compound	space group	system	theory	remark	result	lab value
Mg2In	Pmmn	-	GGA-PBEsol	-	lowest Γ-point phonon frequency excluding acoustic modes (imaginary reported as negative) 47.11 cm^-1; electron-phonon mass enhancement parameter λ 0.375; mean free path of electrons at room temperature 14.44 nm	-
Cd2PdBr8	C2/m	-	r²SCAN+rVV10 shifted to the HSE06 gap	-	index of refraction at 589 nm for light polarized 25° from the c-axis 4.02; refractive index at 589 nm for light polarized at 21° to a 3.02; refractive index along the b axis at 589 nm 4.94	-
K3Ce2EuO6	C2/m	-	r²SCAN+U	-	V/N 17.6 Å³ per atom	-
Sc4SnTe4	C2/m	-	r²SCAN+rVV10	-	shear modulus of elasticity 31.3 GPa; elastic modulus (E) 77.1 GPa; Poisson coefficient 0.23; density 5.37 g/cc; modulus of hydrostatic compression 47.7 GPa; universal anisotropic index 0.50	-
Ca2MgRhO6	P21/c	-	r2SCAN meta-GGA	-	ratio of bulk to shear moduli (K/G) 1.90; longitudinal sound velocity 7.46 km s⁻¹; transverse wave speed c_T 4.15 km s⁻¹; Debye sound velocity v_D 4.62 km s⁻¹; Debye temperature (Θ_D) 612 K; theoretical minimum κ_L 1.7 W m-1 K-1	-
In3NSb2	I-4m2	-	HSEsol	-	V/N 26.3 Å³ per atom	-
K3Ce2ScS6	C2/m	-	r²SCAN+rVV10 shifted to the HSE06 gap	-	lowest photon energy with direct absorption coefficient α_dir ≥ 1 μm⁻¹ 2.87 eV; computed energy difference ΔE (absorption onset minus band gap) 0.07 eV; lowest photon energy with direct absorption coefficient α_dir ≥ 10 μm⁻¹ 5.33 eV; direct contribution to the absorption coefficient at 589 nm 0.00 per μm; ideal solar cell efficiency η (thickness L = 0.5 μm, direct absorption) 5.3 %	-
Ti2CrRu	P4/mmm	-	r2SCAN meta-GGA	-	L* value 79; CIE a* -1; colour coordinate b* -1; colour coordinate C* (CIELAB) 2	-
Cu5Au4Al	P-1	-	r2SCAN meta-GGA	-	unscreened Drude ħω_p 7.42 eV; minimum principal-axis bare plasma energy ħω_p,min 6.96 eV; Q_LSP (−ε′/ε″) at 633 nm 2.0; opaque-surface solar absorptance α_sol 21 %; visible transmittance T_vis at a film thickness of 10 nm 44 %; hyperbolic bandwidth 0.00 eV	-
Zn2Ti3O8	P63mc	-	r2SCAN meta-GGA	-	m_e* 2.80 m_e	-
(001) ordered Sn0.5Ge0.25Si0.25 surface	I-42d	-	r2SCAN meta-GGA	-	surface energy γ 0.91 J m-2	-
NiSiAsP2	Cm	-	r2SCAN meta-GGA	-	number of 3d electrons per nickel atom in filled states 8.8; occupied Ni 3d band centre relative to E_F -3.19 eV; number of 3p electrons per silicon atom in filled states 2.6; occupied Si 3p band centre relative to E_F -5.01 eV; number of 4s electrons per arsenic atom in filled states 1.6; occupied As 4s band centre relative to E_F -11.92 eV	-
Fe4CoNi3	P4mm	(100) plane strained biaxially by +2%	MEAM (force field)	-	E(ε) − E(0) 9.378 meV/atom; mean in-plane stress σ_∥ (positive = tensile) 6.390 GPa	-
PbMgMnBr6	P-31c	-	r²SCAN+U+rVV10	-	V/N 29.5 Å³ per atom	-
RuAsTe	P21/c	V(Te)	HSE06 hybrid DFT	further charges may be stable	(2+/+) charge transition level above the VBM 0.51 eV; (2+/+) charge transition level below the CBM 1.13 eV; (+/0) charge transition level above the VBM 0.79 eV; donor ionization energy (+/0) 0.85 eV; acceptor ionization energy (0/-) 1.12 eV; (0/-) charge transition level below the CBM 0.52 eV	-
InAlAs (87.5% In)/InP heterojunction grown on InP(110)	-	-	HSE06+SOC	-	barrier height for electrons going from In0.875Al0.125As to InP 0.224 eV; barrier height for holes going from In0.875Al0.125As to InP 0.536 eV; computed bandgap of In0.875Al0.125As 0.625 eV; computed bandgap of InP 1.384 eV	-
TiNb2Si2	P4/mbm	-	r2SCAN meta-GGA	-	mean Bader basin volume V_Bader of Ti 11.2 Å³; mean Bader basin volume V_Bader of Nb 15.8 Å³; mean Bader basin volume V_Bader of Si 17.5 Å³	-
cesium hypophosphite	Pnma	holes	HSE06+SOC	The holes are so heavy that they may hop rather than move in bands, which the calculation assumes	S (300 K, doping 1e+18 cm⁻³) 757 uV/K; S (300 K, doping 1e+19 cm⁻³) 559 uV/K; S (300 K, doping 1e+20 cm⁻³) 360 uV/K; S (300 K, doping 1e+21 cm⁻³) 160 uV/K	-
LaMg2NbN4	Pmn21	holes	HSE06+SOC	-	S (900 K, doping 1e+18 cm⁻³) 791 uV/K; S (900 K, doping 1e+19 cm⁻³) 593 uV/K; S (900 K, doping 1e+20 cm⁻³) 395 uV/K; S (900 K, doping 1e+21 cm⁻³) 205 uV/K	-
TaSn3S4Se4	Pm	-	DFT-LDA	doubtful: it includes the strain energy of another functional's geometry	enthalpy of formation -0.54 eV atom⁻¹	-
Zn2AlO2N	Cmc21	-	r2SCAN meta-GGA	-	bulk modulus B_0 164 GPa	-
MgHgNpI6	P312	-	r²SCAN+rVV10	-	formation energy relative to the convex hull 143 meV/atom; atomization energy per atom 2.75 eV atom⁻¹; density 5.10 g/cc; ΔH_f (incl. SOC) -0.927 eV atom⁻¹	-
Rb2CuFeCl6	Fm-3m	-	r²SCAN+U	-	density 3.48 g/cc	-
gamma-gallium selenide	-	sheared by +4.5% between the [11-20] and [1-100] axes	HSE06+D3	-	computed E_g 1.84 eV	unstrained GaSe (R3m): band gap = 2.0 eV
In6Ga3Sn	R32	-	r2SCAN meta-GGA	-	V/N 24.9 Å³ per atom	-
Ba3Al3Si2	Cmcm	-	r2SCAN meta-GGA	metallic, and in good metals electrons carry most of the heat	ratio of bulk to shear moduli (K/G) 1.31; longitudinal sound velocity 4.58 km s⁻¹; transverse wave speed c_T 2.81 km s⁻¹; Debye sound velocity v_D 3.11 km s⁻¹; Debye temperature (Θ_D) 298 K; theoretical minimum κ_L 0.59 W m-1 K-1	-
C16H11ClO2	P-1	-	r²SCAN+rVV10	-	distance between the nearest carbon and hydrogen atoms 1.08 Å; distance between the nearest carbon and oxygen atoms 1.21 Å; closest C–C contact distance 1.34 Å; distance between the nearest carbon and chlorine atoms 1.75 Å	-
NiSnTe2	R-3m	-	rSCAN	-	V/N 24.0 Å³ per atom	-
monoclinic AlNbO4	C2/m	-	r2SCAN meta-GGA	-	c_v at 298 K 0.567 kJ/(kg K)	-
Cs2AgBr2F2	Cmce	-	r²SCAN+rVV10	-	effective electron mass in the c direction 4.9 m_e; m_e* along b 4.9 m_e; electron effective mass along the a axis 50 m_e	-
RbBiTi2O6	C2/c	-	r2SCAN meta-GGA	-	distance between the nearest titanium and oxygen atoms 1.75 Å; distance between the nearest bismuth and oxygen atoms 2.10 Å; distance between the nearest rubidium and oxygen atoms 2.73 Å	-
CsLa2CuSe4	Cmcm	neutral La interstitial, 32-atom cell, from the pure elements	GGA-PBEsol	doubtful	defect formation energy 1.49 eV	-